{"compound": "As2TeSe6", "space_group": "C2/m, No. 12", "system": "absolute temperature 300 K", "method": "r²SCAN+rVV10", "50% thermal conductivity accumulation frequency at 100 nm grain size [cm-1]": 43, "90% thermal conductivity accumulation frequency at 100 nm grain size [cm-1]": 115}
{"compound": "Fr2YCuBr6", "space_group": "Fm-3m", "method": "r²SCAN+rVV10", "E_above_hull [meV/atom]": 27, "volumetric mass density [g/cc]": 5.49, "formation enthalpy with spin-orbit coupling [eV atom⁻¹]": -1.751}
{"compound": "MgSb", "space_group": "Pbca", "method": "r²SCAN+rVV10", "Mg-projected ⟨ω_ph⟩ [cm-1]": 202, "Sb-projected ⟨ω_ph⟩ [cm-1]": 105}
{"compound": "As2Te2S", "space_group": "P-1, No. 2", "system": "absolute temperature 300 K", "method": "r²SCAN+rVV10", "median mean free path (MFP) of heat-conducting phonons [nm]": 18, "median phonon group velocity (heat-carrying modes) [km s⁻¹]": 1.4, "τ_median of heat-conducting phonons [ps]": 12}
{"compound": "2H-silver indium oxide", "method": "DFT-r2SCAN", "volumetric mass density [g/cc]": 7.17, "energy above the convex hull of competing phases [meV/atom]": -31, "cohesive energy per atom [eV atom⁻¹]": 3.98}
{"compound": "Y5Al2Te", "space_group": "I4/mcm, No. 140", "method": "DFT-r2SCAN", "spontaneous magnetization [T]": 0.16, "spin polarization at E_F [%]": 61}
{"compound": "brannerite-type zinc metavanadate", "system": "molybdenum atom occupying a vanadium lattice site (Mo_V)", "method": "DD-RSH-CAM", "remark": "further charges may be stable", "E_c − ε(+1/0) [eV]": 2.44}
{"compound": "rhombohedral ScCuO2", "system": "+1% isotropic strain within the (11-20) plane", "observed": "unstrained ScCuO2 (R-3m): volume = 12.75 Å³/atom (diffraction)", "method": "rigid-ion Morse (force field)", "cell volume per atom [Å3/atom]": 13}
{"compound": "Sc2Ni3CuSi4", "space_group": "P-4m2, No. 115", "method": "DFT-r2SCAN", "cell volume per atom [Å3/atom]": 14}
{"compound": "Ba4WN4I2", "space_group": "P2_1, No. 4", "method": "r²SCAN+rVV10", "mean Ba Bader volume [Å³]": 27.5, "mean W Bader volume [Å³]": 12.3, "mean N Bader volume [Å³]": 18.8, "mean I Bader volume [Å³]": 54.0}
{"compound": "AlMo5", "space_group": "Cmmm, No. 65", "method": "DFT-HSE06", "E_f [eV atom⁻¹]": -0.1}
{"compound": "Nb3Fe2CoC", "space_group": "Fd-3m, No. 227", "method": "DFT-r2SCAN", "maximum on-site magnetic moment [Bohr magnetons]": 2.88, "spontaneous magnetization [T]": 0.82, "Fermi-level spin polarization magnitude [%]": 29, "energy change from FM to the most stable non-FM ordering [meV per magnetic atom]": 154}